{"formula": "α-TeO2", "sg": "P41212", "observed": "bulk modulus = 43.73 GPa (tetragonal, 298 K, adiabatic, Hill average from single-crystal constants, ultrasonic pulse)", "xc": "DFT (r2SCAN)", "bulk modulus [GPa]": 40}
{"formula": "SrCaAu2", "sg": "Amm2", "xc": "DFT (r2SCAN)", "daylight through a 10 nm film [%]": 55, "width of hyperbolic range [eV]": 0.00, "mean interband ε2 from 800 to 2500 nm": 24}
{"formula": "Sc3Zr3MnAs2", "sg": "P-62m", "xc": "DFT (r2SCAN)", "plasma frequency [eV]": 1.99, "rms Fermi velocity [×10⁵ m/s]": 2.25, "resistivity times mean free path [×10⁻¹⁶ Ω m²]": 31.1, "lowest plasma frequency [eV]": 1.40, "highest plasma frequency [eV]": 2.82, "resistivity times mean free path along best axis [×10⁻¹⁶ Ω m²]": 15.9}
{"formula": "tetragonal BeSnSb2", "sg": "I-42d", "xc": "perturbation theory (r2SCAN)", "electronic permittivity, as AMSET was given it": 14.0}
{"formula": "α-GeSe", "observed": "smallest direct gap = 1.21 eV (orthorhombic layered, 300 K, photoreflectance), band gap = 1.16 eV (orthorhombic)", "xc": "hybrid DFT (HSE06)", "calculated least direct gap [eV]": 1.38, "calculated band gap with spin-orbit coupling [eV]": 1.08}
{"formula": "triclinic Li2ZnW2O8", "sg": "P-1", "xc": "hybrid DFT (HSE06)", "calculated least direct gap [eV]": 4.99, "calculated band gap with spin-orbit coupling [eV]": 4.85, "calculated least direct gap with spin-orbit coupling [eV]": 4.97}
{"formula": "orthorhombic Ba2InGaO5", "sg": "Imma", "case": "Ga_In, at the chemical potential limit most favorable to the defect", "xc": "r2SCAN with HSE06 band edges", "formation energy with Fermi level at valence band top (charge +2) [eV]": 0.98, "formation energy with Fermi level at valence band top (charge 0) [eV]": 0.68}
{"formula": "triclinic CH3N3O2Se", "sg": "P-1", "case": "2 GPa", "xc": "HSE06+BSE", "binding energy of the lowest direct exciton [eV]": 2.808, "energy of the lowest bright exciton [eV]": 3.449}
{"formula": "orthorhombic Cr2ZrTi2CP4", "sg": "Imm2", "xc": "PET-OMat-S (machine-learned potential)", "formation energy [eV/atom]": -0.59}
{"formula": "trigonal Ta3Nb2CrC6", "sg": "P3m1", "case": "ε = -4.5% along [1-100], all other strain components zero", "xc": "PBEsol+DMFT", "largest lasting moment of a d shell in the paramagnet [μB]": 1.100, "largest instantaneous moment of a d shell [μB]": 2.125, "mass enhancement of the quasiparticles": 1.996}
{"formula": "ZrF4", "sg": "C2/c", "xc": "DFT (r2SCAN)", "strongest infrared line [cm-1]": 480, "strongest infrared line's intensity [km/mol]": 410, "total infrared intensity [km/mol]": 2665, "highest polar longitudinal frequency [cm-1]": 690}
{"formula": "rhombohedral Ir3Sn4", "sg": "R-3m", "xc": "DFT (r2SCAN)", "wavelength (dip in reflectance) [nm]": 440, "reflectance (dip in reflectance) [%]": 42}
{"formula": "C2H4NaO6P", "sg": "P2/c", "xc": "r2SCAN with spin–orbit coupling", "valence spin splitting [meV]": 0.00, "valence spin splitting coefficient α [eV Å]": 0.00, "conduction spin splitting [meV]": 0.00, "conduction spin splitting coefficient α [eV Å]": 0.00}
{"formula": "orthorhombic Sc5GeBi2", "sg": "Pnma", "xc": "DFT (r2SCAN)", "formation energy [eV/atom]": -0.79}
{"formula": "TiVTa2C4", "sg": "P2/m", "xc": "hybrid DFT (HSE06)", "formation energy [eV/atom]": -0.77}
{"formula": "rhombohedral K2Pb(SO4)2", "sg": "R-3m", "xc": "DFT (r2SCAN)", "calculated band gap [eV]": 5.14}
{"formula": "tetragonal Hf2IrN2", "sg": "I4/mmm", "xc": "DFT (r2SCAN)", "lowest plasmon [eV]": 16.65, "interband onset [eV]": 0.36, "sunlight absorbed by an opaque piece [%]": 53, "daylight through a 10 nm film [%]": 55}
{"formula": "tetragonal HfPd2Pt", "sg": "I4/mmm", "xc": "DFT (r2SCAN)", "field gradient's asymmetry (Hf)": 0.00, "field gradient Vzz (Pd) [×10²¹ V/m²]": 5.76, "field gradient's asymmetry (Pd)": 0.00}
{"formula": "orthorhombic Ti2Cu4Zn", "sg": "Immm", "xc": "DFT (r2SCAN)", "field gradient Vzz (Ti) [×10²¹ V/m²]": 2.46, "field gradient's asymmetry (Ti)": 0.33, "quadrupole coupling size (Ti) [MHz]": 14.7, "highest NQR line (Ti) [MHz]": 3.12, "field gradient Vzz (Zn) [×10²¹ V/m²]": -4.00, "field gradient's asymmetry (Zn)": 0.81}
{"formula": "zircon-type YAsO4", "case": "with r2SCAN cell and atomic positions", "xc": "GLLB-SC", "calculated band gap [eV]": 7.29}
{"formula": "monoclinic KNa2SbSe3S", "sg": "Cm", "xc": "PET-MAD-S 1.6 (machine-learned potential)", "volume [Å³/atom]": 28.0}
{"formula": "orthorhombic KSc2F7", "sg": "Cmmm", "case": "Ba_K", "xc": "r2SCAN with HSE06 band edges", "remark": "further charges may be stable; Its formation energy is below zero at every Fermi level, so either the crystal takes up this defect in bulk, or a competing phase that would limit it isn't listed", "transition level above valence band (+1/0) [eV]": 6.70, "transition level below conduction band (+1/0) [eV]": 1.64}
{"formula": "fluorite-type PrH2(111)/hexagonal Ti2AlC(0001) junction", "xc": "r2SCAN+rVV10", "work of separation [J/m²]": 2.51, "shortest distance across [Å]": 2.03, "contact potential [eV]": -2.06}
{"formula": "monoclinic Ag2CdSnSeS3", "sg": "Cm", "xc": "HSE06 with spin–orbit coupling", "undoped carriers of each sign (600 K) [per cm³]": 3.6e+14, "undoped carriers of each sign (900 K) [per cm³]": 3.2e+16}